Crystal & Symmetry & System & Method & Remark & Result & experiment \\
\hline
Ni2AuAl & P4/mmm & - & r²SCAN & - & Im ε$_{inter}$ at ħω = 3 eV 11; Im ε$_{inter}$ at ħω = 5 eV 6.4 & - \\
PaCF & C2/m, No. 12 & - & r²SCAN & - & volume per atom 14.2 Å3/atom & - \\
Fddd Ag2SO4(111) on P63mc AlN(10-10) & - & - & r2SCAN+rVV10 & - & separation work 1.84 J/m²; smallest cross-interface atomic separation 1.88 Å; interface dipole (ID) -1.02 eV & - \\
RhAs2O6 & C2/m & - & r²SCAN & - & shear modulus of elasticity 86.3 GPa; Young's modulus 223 GPa; Poisson's ratio 0.29; density 6.25 g cm⁻³; K 160 GPa; Ranganathan–Ostoja-Starzewski anisotropy index 0.91 & - \\
Tl$_2$SrNpS$_4$ & P2/m, No. 10 & 237Np Mössbauer spectrum & r2SCAN+rVV10 & - & Np IS vs. NpAl$_2$ -2 mm/s & - \\
LaPdCo$_4$ & Cmmm, No. 65 & - & MACE-MPA-0 (machine-learned potential) & - & isotropic shear modulus μ (Hill approximation) 46.93 GPa; Young's modulus (Voigt–Reuss–Hill average) 124.0 GPa; Voigt-Reuss-Hill Poisson ratio ν$_{VRH}$ 0.321; polycrystalline longitudinal sound velocity 4.571 km s⁻¹; v$_t$ (polycrystal) 2.346 km s⁻¹; θ$_D$^el 313.0 K & - \\
MgCu6In & Amm2 & - & r²SCAN & - & real part ε$_1$ of the complex permittivity for 633 nm light -17; imaginary part of the dielectric constant at a wavelength of 633 nm 5.5 & - \\
Ag$_4$Zn$_3$Al$_2$ & P$\bar{1}$, No. 2 & - & r²SCAN & - & second-order elastic constant C$_{24}$ 1.3 GPa; second-order elastic constant C$_{25}$ -11.2 GPa; second-order elastic constant C$_{26}$ 2.7 GPa; second-order elastic constant C$_{34}$ -0.3 GPa; second-order elastic constant C$_{35}$ 0.5 GPa; second-order elastic constant C$_{36}$ 1.8 GPa & - \\
TiIr4Zn2Ge & P4/mmm & - & r²SCAN & - & real part ε$_1$ of the complex permittivity for 633 nm light 15; imaginary part of the dielectric constant at a wavelength of 633 nm 17 & - \\
ZrIrPdSn & F-43m & - & r²SCAN & - & Zr-4d N(E$_F$) per eV per Zr atom 0.77; Ir-5d N(E$_F$) per eV per Ir atom 0.58; Pd-4d N(E$_F$) per eV per Pd atom 0.48; Sn-5s N(E$_F$) per eV per Sn atom 0.042; Sn-5p N(E$_F$) per eV per Sn atom 0.45 & - \\
NiTeF$_6$ & R$\bar{3}$, No. 148 & - & r2SCAN+U & - & principal component of the electric field gradient at the nickel site -0.175 ×10²¹ V/m²; quadrupole asymmetry parameter for nickel 0.03; magnitude of the Ni quadrupole coupling constant 0.685 MHz; highest zero-field quadrupole resonance frequency of the Ni nuclei 0.343 MHz; principal component of the electric field gradient at the tellurium site -1.31 ×10²¹ V/m²; quadrupole asymmetry parameter for tellurium 0.16 & - \\
double perovskite barium zinc tungstate & - & - & r2SCAN shifted to the HSE06 gap & - & refractive index in the long-wavelength limit 2.13; high-frequency dielectric constant ε$_∞$ 4.56; index of refraction at 589 nm 2.19; V$_d$ 28; direct-transition absorption onset at α = 1 × 10⁴ cm⁻¹ 4.76 eV; theoretical blueshift of the absorption onset from the bandgap 0.25 eV & - \\
monoclinic ScCoSm2O6 & P2_1/c & Mg atom occupying a Sm lattice site & r2SCAN with HSE06 band edges & further charges may be stable & number of unpaired non-4f electrons (q = 0) 1; number of unpaired non-4f electrons (q = -1) 0.00 & - \\
indium monoselenide & Pnnm, No. 58 & 300 K & r2SCAN+rVV10 & - & median speed of the phonons responsible for heat conduction along the hardest heat-flow direction 1.2 km s⁻¹; median phonon lifetime (heat-carrying modes, minimum-κ direction) 29 ps & - \\
CoAs2O6 & P-31m & - & WC & - & maximum atom-resolved spin moment 2.560 Bohr magnetons & ordered moment 2.66 μB (for Co, low-temperature neutron powder diffraction) \\
C$_8$H$_{11}$NO$_7$ (10$\bar{1}$) & P$\bar{1}$, No. 2 & outermost layer H, subsurface H$_2$O, from the bulk band edges & r2SCAN+rVV10 & - & surface ionization potential (IP) 5.35 eV & - \\
SO3 & P21/c & +1% biaxial strain in the (010) plane & rVV10 & - & volume per atom 13.5 Å3/atom & unstrained SO3 (P21/c): volume 13.78 Å³/atom (diffraction) \\
CsCl-type RuSi & Pm-3m & - & r²SCAN & - & theoretical bandgap 0.00 eV & RuSi (P213): band gap 0.31 eV (activated resistivity) \\
La$_2$Y$_2$PtCu$_3$ & Cm, No. 8 & - & r²SCAN & - & near-Fermi-level density of states (DOS, window half-width ≈ 0.4 eV) 0.810 states/eV per atom; relative energy vs. the Pmm2 ordering with 75% heteroatomic pairs -1.561 meV/atom & - \\
ordered Mg$_{0.8}$Zn$_{0.2}$O & C2/m, No. 12 & - & r²SCAN & - & density 4.32 g cm⁻³; energy relative to competing phases 18 meV/atom; E$_{coh}$ 4.94 eV per atom & - \\
ordered BeGe$_{0.5}$Si$_{0.5}$As$_2$ & I$\bar{4}$, No. 82 & - & r²SCAN & signs depend on the cell's orientation & electrooptic constant r$_{63}$ -1.33 pm/V; electrooptic constant r$_{41}$ -1.19 pm/V; electrooptic constant r$_{13}$ -0.02 pm/V; electrooptic constant r$_{51}$ 0.02 pm/V & - \\
CuScSe$_2$ & Pnma, No. 62 & - & r²SCAN & - & mean Bader effective charge Q$_B$ of Cu 0.40 e; mean Bader effective charge Q$_B$ of Sc 1.78 e; mean Bader effective charge Q$_B$ of Se -1.09 e & - \\
lithium niobate-type magnesium titanate & - & Ti-on-Mg antisite (Ti$_{Mg}$) & HSE & - & transition level ε(2+/+) measured from the VBM 3.79 eV; transition level ε(2+/+) measured down from the CBM 1.32 eV; transition level ε(+/0) measured from the VBM 4.56 eV; transition level ε(+/0) measured down from the CBM 0.55 eV; transition level ε(0/−) measured from the VBM 4.67 eV; transition level ε(0/−) measured down from the CBM 0.44 eV & - \\
YNi$_2$RuB & P4/mmm, No. 123 & - & r²SCAN & - & magnitude of the B quadrupole coupling constant 0.252 MHz; highest zero-field quadrupole resonance frequency of the B nuclei 0.126 MHz & - \\